At the SCAN0 level, SnPtS₄ in P3̄m1 (+4.5% [11̄00] uniaxial strain, lateral dimensions fixed) shows a theoretical band gap of 2.2 eV. Measurements on HfS2 (P-3m1) find a band gap of 1.99 eV (1T, CdI2-type, 300 K, optical absorption). According to HSE06+D3(BJ), 1T-hafnium disulfide has a theoretical band gap of 1.9 eV. According to DD-RSH-CAM with spin-orbit coupling, MgZn₂S₃ in Cmc2₁ has a theoretical band gap of 4.6 eV. At the GGA-PBEsol level, Sn₅SSe₂Te₂ in I4mm shows a theoretical band gap of 0.0 eV. According to r²SCAN, K₃CmO₃ in Imma has a theoretical band gap of 0.8 eV. According to r²SCAN, Ti₂Al₅Ag in Amm2 has a theoretical band gap of 0.0 eV. Measurements on SiO2 (phase not stated) find a band gap of 9.0 eV (300 K). At the r²SCAN level, fluorite-type SiO2 in Fm-3m shows a theoretical band gap of 2.7 eV. According to HSE, NiAs-type ScTe in P63/mmc has a theoretical band gap of 0.0 eV. According to HSE, Li₂SrSnO₄ in I4̄2m has a theoretical band gap of 4.5 eV. At the r²SCAN level, CsPb₂GaF₈ in P1̄ shows a theoretical band gap of 4.9 eV. According to HSE, Cs₂SrZn₂Se₄ in C2/m has a theoretical band gap of 2.9 eV. According to DD-r²SCANH, AlHfTaO₆ in P4₂nm (same cell size and shape as ScHfTaO₆) has a theoretical band gap of 5.2 eV. According to r²SCAN, CaLaO₂ in I4₁/amd has a theoretical band gap of 0.0 eV. According to HSE, MgCdPu2O8 in Cmmm has a theoretical band gap of 2.4 eV. According to HSE, CsGa₂Al₂Sb₃Te₂ in P4̄m2 has a theoretical band gap of 1.4 eV. At the r²SCAN+rVV10 level, Ra₂MgAs₂ in Ibam shows a theoretical band gap of 1.0 eV.